Reported measurements

- PH8CSN3O4 (C2/c, 144 atoms per cell, 293 K, diffraction): unit cell volume (experimental) 1410 Å³
- KMgF3 (Pm-3m, Z = 1, diffraction): unit cell volume (experimental) 64 Å³
- Cs2SnBr6 (K2PtCl6 type, Fm-3m, 36 atoms per cell): unit cell volume (experimental) 1250 Å³
- BaEr2CuO5 (Pnma, 36 atoms per cell, diffraction): unit cell volume (experimental) 482 Å³
- Fe3B7O13Cl (congolite, R3c, hexagonal axes, 144 atoms per cell): unit cell volume (experimental) 1350 Å³
- DyFe4Ge2 (ZrFe4Si2 type, P42/mnm, Z = 2): unit cell volume (experimental) 206 Å³
- EuAgAs (Ni2In type, P63/mmc, Z = 2, single crystal, X-ray diffraction): unit cell volume (experimental) 143 Å³
- FeSi2 (Cmce, Z = 16, 300 K, neutron powder diffraction): unit cell volume (experimental) 603 Å³
- KTeF5 (Pbcm, Z = 4, diffraction): unit cell volume (experimental) 490 Å³
- Tm3Fe5O12 (Ia-3d, Z = 8, X-ray diffraction): unit cell volume (experimental) 1870 Å³
- C8H7BF4O2Si (P-1, Z = 2, 100 K, diffraction): unit cell volume (experimental) 534 Å³
- KMo6S8 (rhombohedral, R-3, 45 atoms per cell, hexagonal axes): unit cell volume (experimental) 856 Å³
- AgIO4 (tetragonal, I41/a, 24 atoms per cell): unit cell volume (experimental) 349 Å³
- Tl2Ba2Ca3Cu4O12 (I4/mmm, Z = 2): unit cell volume (experimental) 625 Å³
- CdH6C3O6 (R-3, hexagonal axes, Z = 18, 298 K, diffraction): unit cell volume (experimental) 3120 Å³
- PrVO4 (zircon, I41/amd, 24 atoms per cell): unit cell volume (experimental) 351 Å³
- NdCo4B (P6/mmm, 12 atoms per cell): unit cell volume (experimental) 154 Å³
- RbLiCrO4 (P31c, 14 atoms per cell, single crystal, 293 K, single-crystal X-ray diffraction): unit cell volume (experimental) 232 Å³
- CdS (wurtzite, P63mc, 4 atoms per cell, 300 K): unit cell volume (experimental) 101 Å³
- Na6MnS4 (P63mc, Z = 2, diffraction): unit cell volume (experimental) 492 Å³
- NO2 (NO2 type (C26), cubic, Im-3, 36 atoms per cell): unit cell volume (experimental) 469 Å³
- NaCe3GeS7 (hexagonal, P63, 24 atoms per cell, single crystal): unit cell volume (experimental) 525 Å³
- Sr2CuO2Br2 (I4/mmm, 14 atoms per cell, single crystal, single-crystal X-ray diffraction): unit cell volume (experimental) 273 Å³
- C7H10OS4Si (P-1, Z = 2, 296 K, diffraction): unit cell volume (experimental) 579 Å³